Within revPBE+D3, thallium silver telluride (TlAgTe2) [I-4m2, #119] is found to have a volume per atom of 27 Å³ per atom. In experiments on it, the volume is 29.23 Å³/atom (diffraction).
SrAg4Sb4 [I4/m] was studied in HSE, where its volume per atom equals 29 Å³ per atom.
KInS [P21/m] (+3% biaxial strain in the (001) plane) was studied in GGA-PBEsol, where its volume per atom equals 30 Å³ per atom.
Within DFT-LDA, magnesium nickel oxide (MgNiO2) [P4/mmm, #123] (remark: doubtful) is found to have a volume per atom of 9 Å³ per atom.
Within r²SCAN, SrMg8Ag4 intermetallic [I4/mmm, #139] is found to have a volume per atom of 22 Å³ per atom.
Within GGA-PBE, rubidium lead chloride (RbPb2Cl5) [P2_1/c, #14] is found to have a volume per atom of 30 Å³ per atom.
calcium hafnium oxide (CaHfO3) [R3c, #161] was studied in r²SCAN, where its volume per atom equals 13 Å³ per atom.
α-Ga4GeO8 was studied in r²SCAN, where its volume per atom equals 11 Å³ per atom. When it is measured, the volume is 10.84 Å³/atom (diffraction).
TiZrN2 [C2/m] (+0.8% uniaxial strain along [010]) was studied in GGA-PBEsol, where its volume per atom equals 11 Å³ per atom.
rubidium cadmium hydride (Rb3CdH5) [I4/mcm, #140] was studied in r2SCAN+D4, where its volume per atom equals 21 Å³ per atom.
Within r2SCAN+rVV10, rubidium samarium scandium telluride (Rb3SmSc2Te6) [C2/m, #12] is found to have a volume per atom of 35 Å³ per atom.
Lu2PdSi3 [Pmma] was studied in r²SCAN, where its volume per atom equals 18 Å³ per atom.